Experimental results

compound & method & unit cell volume \\
\hline
GdFe5 (P6/mmm, 6 atoms per cell, diffraction) & experiment & 86.16 Å³, or 14.36 Å³ per atom \\
Ni2B (CuAl2 type, I4/mcm, Z = 4, X-ray powder diffraction) & experiment & 105.7 Å³, or 8.81 Å³ per atom \\
NaH (Fm-3m, Z = 4, diffraction) & experiment & 116.2 Å³, or 14.53 Å³ per atom \\
Mg2La (C15, Fd-3m, Z = 8) & experiment & 675.4 Å³, or 28.14 Å³ per atom \\
CaTa4O11 (calciotantite, P6322, Z = 2) & experiment & 410.8 Å³, or 12.84 Å³ per atom \\
MoBe12 (I4/mmm, 26 atoms per cell) & experiment & 223.8 Å³, or 8.61 Å³ per atom \\
GaN (β, F-43m, 8 atoms per cell) & experiment & 92.35 Å³, or 11.54 Å³ per atom \\
CsCaH3 (Pm-3m, 5 atoms per cell, powder diffraction) & experiment & 98.42 Å³, or 19.68 Å³ per atom \\